compound & symmetry & system & expt. & method & result \\
\hline
Al$_{0.6875}$In$_{0.3125}$As/In$_{0.75}$Al$_{0.25}$As$_{0.75}$P$_{0.25}$ heterostructure grown on InP(110) & - & - & - & HSE06 with spin–orbit coupling & conduction-band edge of In0.75Al0.25As0.75P0.25 above that of Al0.6875In0.3125As -0.378 eV; valence-band edge of Al0.6875In0.3125As above that of In0.75Al0.25As0.75P0.25 -0.128 eV; calculated E$_{g}$(Al0.6875In0.3125As) 1.633 eV; calculated E$_{g}$(In$_{0.75}$Al$_{0.25}$As$_{0.75}$P$_{0.25}$) 1.126 eV \\
La2RhCu2 & C2/m & - & - & r2SCAN & orbital-resolved DOS at E$_{F}$ for La 5d (eV⁻¹ per La atom) 0.94; orbital-resolved DOS at E$_{F}$ for La 4f (eV⁻¹ per La atom) 0.073; orbital-resolved DOS at E$_{F}$ for Rh 4d (eV⁻¹ per Rh atom) 0.30; orbital-resolved DOS at E$_{F}$ for Cu 3d (eV⁻¹ per Cu atom) 0.098 \\
CdNa$_{2}$O$_{6}$Rh$_{2}$ & C2/m & - & - & r2SCAN & magnetic Curie temperature 176 K; MFA critical temperature T$_{c}$ 348 K; paramagnetic Curie temperature θ$_{p}$ 348 K; spin-wave bandwidth 348 meV \\
GeRu$_{2}$Zr & Fm-3m & temp. 300 K & - & r2SCAN & percentage ratio of third-order to harmonic forces under classical thermal sampling 10; percentage share of four-phonon interactions in the scattering of heat-conducting phonons 11; off-diagonal contribution to lattice thermal conductivity in percent 1 \\
AlMn$_{3}$Ti$_{2}$ & C2/m & double counting: fixed, bands: pbesol, kelvin: 600 & - & PBEsol+DMFT at 600 K with a fixed double counting, paramagnetic & calculated paramagnetic-phase band gap from dynamical mean-field theory 0.0 eV; m*/m$_{band}$ (DMFT) 2.00; γ$_{DMFT}$ per f.u. 31.9 mJ/(mol K²); largest long-lived local moment along one axis in paramagnetic DMFT 1.04 μB; highest DMFT-calculated instantaneous local moment along the quantization axis 2.33 μB \\
trigonal IrTe$_{2}$ & - & - & plasma energy = 4.84 eV (roughly, in the basal plane, at 300 K, by optical reflectance, on a single crystal) & r2SCAN & unscreened plasma energy ħω_pl 4.8 eV; v$_{F}$,rms 0.60 ×10⁶ m/s; logarithmic average phonon frequency ω$_{log}$ 9.1 meV; coupling-weighted RMS phonon energy 12 meV; λ⟨(ħω)²⟩ 130 meV²; energy below which phonons contribute 50% of the EPC constant λ 8.9 meV \\
AgO$_{4}$PZn & P2$_{1}$/c & Cl$_\text{O}$, site multiplicity 4, Wyckoff letter e, coordinates 0.07 0.12 0.19 & - & r2SCAN with HSE06 band edges & transition level ε(+/-) measured from the VBM 2.70 eV; transition level ε(+/-) measured down from the CBM 0.89 eV \\
At$_{2}$Ca$_{2}$Cl$_{5}$Cs$_{3}$ & I4/mmm & - & - & r2SCAN shifted to the HSE06 gap with spin–orbit coupling & long-wavelength refractive index 1.79; electronic contribution to the dielectric constant 3.20; n(589 nm) 1.83; static electronic birefringence 0.028; birefringence at 589 nm 0.034; Abbe's number 24 \\
Ag$_{2}$BaGeS$_{3}$Te & P1 & - & - & r2SCAN+rVV10 & hole eff. mass (17° from ab-plane normal) 0.32 m_0; effective mass of holes at 14° to the b-axis 0.47 m_0; hole effective mass along a direction 13° from [10−1] 0.97 m_0 \\
BeCd$_{2}$Hg$_{2}$S$_{5}$ & P1 & - & - & HSE06 & E$_{form}$ -0.6 eV per atom \\
CrNb$_{2}$Se$_{4}$ & C2/m & - & - & r2SCAN with spin–orbit coupling & magnetocrystalline anisotropy coefficient 0.14 MJ/m³; E$_{MAE}$ 0.13 meV per magnetic atom \\
As$_{4}$La$_{2}$MgPd$_{3}$ & P-4m2 & - & - & r2SCAN & nearest-neighbour bond length d(Pd–As) 2.51 Å; nearest-neighbour bond length d(Mg–As) 2.67 Å; nearest-neighbour bond length d(La–As) 3.31 Å \\